{"compound": "MgS2Zn", "space_group": "P-4m2, No. 115", "method": "LDA", "volume [Å³ per atom]": 20.1}
{"compound": "GaIrNbNi", "space_group": "I-4m2, No. 119", "method": "r2SCAN", "Drude plasma frequency [eV]": 1.78, "root mean square (RMS) electron velocity on the Fermi surface [×10⁵ m/s]": 3.73, "ρ_0λ product [×10⁻¹⁶ Ω m²]": 61.4, "ħω_p,min [eV]": 1.70, "highest plasma frequency ω_p in any direction [eV]": 1.92, "ρλ along the most favorable axis [×10⁻¹⁶ Ω m²]": 53.2}
{"compound": "B2 tin(II) telluride", "measured": "SnTe (NaCl type, Fm-3m): band gap = 0.18 eV (300 K)", "method": "HSE06", "calculated VBM–CBM gap [eV]": 0.00}
{"compound": "AlBaNbO5", "space_group": "C2/c, No. 15", "system": "point defect V_{O}, Wyck. 8f, x/a = 0.2, y/b = 0.43, z/c = 0.9", "method": "DD-RSH-CAM", "remark": "further charges may be stable", "charge-state transition level (+/2+) referenced to the VBM [eV]": 4.75, "charge-state transition level (+/2+) under the CBM [eV]": 1.12}
{"compound": "Li2S6UV2", "space_group": "C2/m, No. 12", "method": "r2SCAN", "magnitude of e²qQ/h at the V site [MHz]": 4.14, "max. NQR freq. (V) [MHz]": 0.830}
{"compound": "FeNiPt2", "space_group": "P2/m, No. 10", "method": "PBEsol", "mean distance d_avg of the 12 nearest atoms from the Pt site [Å]": 2.659}
{"compound": "La3Pt8Sr", "space_group": "R3m, No. 160", "method": "r2SCAN", "bulk elastic modulus [GPa]": 150}
{"compound": "Ga3V4", "space_group": "I4/mmm, No. 139", "method": "r2SCAN", "remark": "metallic, and in good metals electrons carry most of the heat", "K/μ": 1.62, "longitudinal sound velocity v_L [km/s]": 5.52, "shear-wave speed c_s [km/s]": 3.21, "average sound velocity [km/s]": 3.57, "Debye temp. [K]": 436, "κ_L,min [W m-1 K-1]": 1.1}
{"compound": "Ga2Te5 (digallium pentatelluride)", "space_group": "I4/m, No. 87", "measured": "Ga2Te5 (I4/m): smallest direct gap = 1.36 eV (film, optical absorption corrected for scattering)", "method": "DD-r2SCANH", "calculated widest DOS gap near the Fermi level E_F [eV]": 1.603, "calculated gap between the highest occupied and lowest unoccupied levels [eV]": 1.603}
{"compound": "ThGeO4", "space_group": "I41/amd", "system": "at 600 K", "method": "r2SCAN", "heat-carrier mean free path (median) [nm]": 25, "median heat-carrier speed [km/s]": 2.8, "median phonon scattering time for heat-carrying modes [ps]": 7.7}
{"compound": "Pb3SSeTe", "space_group": "C2/m, No. 12", "system": "point defect Cl_{S}, 1/6 substitution", "method": "r2SCAN", "substitution energy E_sub [eV]": -0.31}
{"compound": "GeSi4Sn3", "space_group": "P2, No. 3", "system": "ε_[001] = +2.4%, uniaxial", "method": "HSE06", "remark": "doubtful", "calculated VBM–CBM gap [eV]": 0.21}
{"compound": "Ga2Al2Sb2O9", "space_group": "Pbam", "method": "r2SCAN", "ε_∞": 3.95, "ε_ion": 9.90, "RI": 1.99, "birefringence": 0.057, "below-bandgap Fresnel reflectance": 0.109, "optical polarizability [Å³ per formula unit]": 21.6}
{"compound": "Al4LaNb2", "space_group": "I4/mmm, No. 139", "method": "r2SCAN", "average QTAIM atomic volume of La [Å³]": 21.7, "average QTAIM atomic volume of Nb [Å³]": 19.8, "average QTAIM atomic volume of Al [Å³]": 18.6}
{"compound": "Cu3Pt4Sb", "space_group": "I4/mmm, No. 139", "method": "r2SCAN", "N_5d(E_F) of Pt in states/(eV·Pt atom)": 0.28, "N_3d(E_F) of Cu in states/(eV·Cu atom)": 0.15, "N_5s(E_F) of Sb in states/(eV·Sb atom)": 0.072, "N_5p(E_F) of Sb in states/(eV·Sb atom)": 0.27}
{"compound": "cubic GaSb(111)A covered by rhombohedral MoS2(0001)", "method": "r2SCAN+rVV10", "work per unit area to separate the interface into two free surfaces [J m-2]": 0.36, "shortest interatomic distance across the interface [Å]": 3.18, "interface dipole [eV]": 0.79}
{"compound": "(100)-oriented Al5AsP2Sb2 surface", "space_group": "Imm2, No. 44", "system": "6.1 Å thick film", "method": "HISS+SOC", "calculated VBM–CBM gap [eV]": 0.89}
{"compound": "Bi2La3Sb", "space_group": "Immm, No. 71", "method": "r2SCAN+rVV10", "Re(ε) at 633 nm": 9.8, "Im(ε) at 633 nm": 9.5}
{"compound": "Ag2AuGeSe4", "space_group": "I-4", "method": "r2SCAN+rVV10", "imaginary part of the interband dielectric function at 3 eV": 4.8, "imaginary part of the interband dielectric function at 5 eV": 6.6}
{"compound": "LiNaS6Ta2", "space_group": "Amm2, No. 38", "method": "PBEsol", "volume [Å³ per atom]": 28.7}
{"compound": "S3Se2TeTi3", "space_group": "R3, No. 146", "method": "r2SCAN+D3(BJ)", "volume [Å³ per atom]": 21.5}
{"compound": "B3CFe4Y4", "space_group": "I4mm, No. 107", "method": "PBEsol", "remark": "doubtful: it relaxed to a cell whose proportions differ from the given one's by over 8%", "bulk elastic modulus [GPa]": 74}
{"compound": "Ba2Ge5Si3O18", "space_group": "P-6", "system": "(0001) surface", "method": "r2SCAN", "remark": "may be polar", "surface energy [J m-2]": 1.39}
{"compound": "(20-1)-oriented X2-lutetium oxyorthosilicate surface", "system": "terminated by O over O, from the bulk band edges", "method": "r2SCAN", "surface ionization potential [eV]": 6.76}
{"compound": "AsFrLi2", "space_group": "Pmmn, No. 59", "method": "r2SCAN+rVV10", "Bader partial charge averaged over Fr sites [e]": 0.65, "Bader partial charge averaged over Li sites [e]": 0.85, "Bader partial charge averaged over As sites [e]": -2.35}
{"compound": "Ac2Se2Te", "space_group": "P-3m1, No. 164", "method": "HSE06", "volume [Å³ per atom]": 35.8}
{"compound": "CsKSSe2Si", "space_group": "C2/m, No. 12", "method": "r2SCAN+rVV10 shifted to the HSE06 gap", "long-wavelength index of refraction": 1.98, "ε_∞": 3.91, "n at 589 nm": 2.04, "long-wavelength refractive-index anisotropy": 0.140, "birefringence value (Δn) at λ = 589 nm": 0.172, "V-number": 20}
{"compound": "RhVSe4", "space_group": "P-1", "method": "r2SCAN+rVV10", "magnetization M [μB/atom]": 0.13}
{"compound": "Cu3Ni4O12Zn", "space_group": "Im-3, No. 204", "method": "r2SCAN+U", "EFG asymmetry parameter η at the Ni site": 0.00, "magnitude of e²qQ/h at the Ni site [MHz]": 6.65, "max. NQR freq. (Ni) [MHz]": 3.33, "main component V_zz of the EFG tensor at O [×10²¹ V/m²]": -14.3, "EFG asymmetry parameter η at the O site": 0.18, "magnitude of e²qQ/h at the O site [MHz]": 8.86}
{"compound": "Cu2ZnSnSe3S", "space_group": "Cm", "method": "r2SCAN", "mean onsite force constant of the copper atoms [N/m]": 63, "mean onsite force constant of the zinc atoms [N/m]": 91, "mean onsite force constant of the tin atoms [N/m]": 177, "mean onsite force constant of the selenium atoms [N/m]": 131, "mean onsite force constant of the sulfur atoms [N/m]": 141}
{"compound": "Ir5RuY6", "space_group": "Immm, No. 71", "method": "r2SCAN", "volume [Å³ per atom]": 19.8}
{"compound": "NTa2Zn4", "space_group": "P3, No. 143", "method": "r2SCAN", "formation energy from the elements [eV/atom]": -0.40}